DFT results

GdLu2H3O3 [Pnma] was studied in an estimate of Ce³⁺'s light (PBEsol ΔSCF and a learned potential's force constants), where its estimated ΔE_Stokes(Ce³⁺) equals 0.32 eV and its estimated FWHM of each of the two Ce³⁺ emission bands at 300 K equals 290 meV.